Calculations on Pb4Sn2S3Se3 (Cm) with HSE06 yield a calculated smallest direct gap of 0.593 eV.

Calculations on CaNS3 (R-3) with HLE17 yield a density of states within about 0.2 eV of the Fermi level of 0.177 states/eV per atom.

With r2SCAN+U, we obtain for orthorhombic Ce4CmO9 (Imm2) (remark: One compound that might be among its lowest competing phases, Ce16O27 (from the Materials Project, space group P1, with 86 atoms in its primitive cell), went uncalculated, so the energy above the hull may be too low) an energy above hull of 31 meV/atom.

With r2SCAN, we obtain for tetragonal AlPd5Ti (P4/mmm) a nearest neighbours (Pd–Al) of 2.49 Å, a nearest neighbours (Pd–Pd) of 2.74 Å and a nearest neighbours (Ti–Pd) of 2.74 Å.

With rVV10, we obtain for orthorhombic Br2OOs (Immm) a lowest optical phonon at the zone centre (negative if imaginary) of 82.49 cm⁻¹.

With PET-OMAD-S (machine-learned potential), we obtain for rhombohedral AuPt4 (R-3m) a lowest optical phonon at the zone centre (negative if imaginary) of 33.59 cm⁻¹.

With r2SCAN, we obtain for orthorhombic Pb3SnTe4 (Pmn2_1) a powder d of 177 pm/V, a largest d with pump and harmonic polarised alike of 419 pm/V and a Miller ratio of 0.072 pm/V.

Calculations on monoclinic CuLaO6SbSr (Pc) with r2SCAN yield a shear modulus of 56.4 GPa, a Young's modulus of 147 GPa, a Poisson ratio of 0.30, a density of 6.55 g/cm³, a hydrostatic bulk modulus of 116 GPa and a universal anisotropy index of 0.59.

Calculations on Cu3V4Se8 (Cm) with r2SCAN yield a net moment of 0.47 μB/atom.

Calculations on Y2ZrNiCu2Al3 (Amm2) with r2SCAN yield a reflectance (450 nm) of 51 %, a reflectance (550 nm) of 52 %, a reflectance (633 nm) of 53 % and a reflectance (650 nm) of 53 %.

Calculations on tetragonal Al4EuNiSi2 (P4/mmm) with r2SCAN yield a field gradient Vzz (Eu) of 5.97 ×10²¹ V/m², a field gradient's asymmetry (Eu) of 0.00, a quadrupole coupling size (Eu) of 130 MHz, a highest NQR line (Eu) of 39.1 MHz, a field gradient Vzz (Ni) of 0.74 ×10²¹ V/m² and a field gradient's asymmetry (Ni) of 0.00.

With r2SCAN+U, we obtain for rhombohedral O24P6Ta3W (R3) a bulk over shear modulus of 1.55, a longitudinal sound speed of 5.18 km/s, a transverse sound speed of 3.05 km/s, a mean sound speed of 3.38 km/s, a Debye temperature of 415 K and a minimum lattice thermal conductivity of 1.1 W/(m K).

Calculations on Al5As2Sb3 (R3m) with HSE12s yield a calculated smallest direct gap of 1.103 eV.

Calculations on tetragonal HfSc3Zn2 (P4/mmm) with r2SCAN yield an absorption of a small sphere in water (400 to 700 nm) of 19 μm²/μm³ and an absorption of a small sphere in water (700 to 1350 nm) of 7.6 μm²/μm³.

Calculations on triclinic AgAs2F12 (P-1) with r2SCAN+rVV10 yield an elastic constant (C45) of -3.8 GPa, an elastic constant (C46) of -1.7 GPa and an elastic constant (C56) of -1.7 GPa.

Calculations on tetragonal CaCdF6Hg (P4_2nm) with r2SCAN yield a volume of 15.9 Å³/atom.

With r2SCAN, we obtain for tetragonal Co3GaSc4 (P4/mmm) an energy of formation of -0.42 eV/atom.

Calculations on MnCo3Ge2 (P-3m1) with r2SCAN+DMFT at 600 K with a fixed double counting yield a magnetic ions' share of the states at the poorer edge of the gap by DMFT, taken as 0 if there is no gap or a wide band sets it of 0.00 %.

With r2SCAN+rVV10, we obtain for orthorhombic GeSnTe2 (Pnma) (remark: has imaginary modes) a most imaginary phonon frequency of -15 cm-1 and a highest phonon frequency of 186 cm-1.

With LDA, we obtain for monoclinic Cl3Cr an energy of formation of -1.27 eV/atom. Measurements on it find a formation enthalpy of -560 kJ/mol, or -1.45 eV/atom (monoclinic).

With r2SCAN+rVV10, we obtain for orthorhombic AsBaCdPSr (Cmc2_1) an electron mass (along c) of 0.22 m_e, an electron mass (along a) of 0.24 m_e and an electron mass (along b) of 0.27 m_e.

With r2SCAN, we obtain for tetragonal AlB2Ir2 (I4/mmm) a mean interband ε2 from 800 to 2500 nm of 7.9.

Calculations on an interstitial H atom in monoclinic As3BrHg2 (C2/c) with HSE06 (remark: further charges may be stable) yield a transition level above valence band (+1/-1) of 1.39 eV and a transition level below conduction band (+1/-1) of 0.07 eV.

With Stillinger-Weber (force field), we obtain for orthorhombic Hg8SeTe7 (Pmm2) a lowest optical phonon at the zone centre (negative if imaginary) of 35.97 cm⁻¹.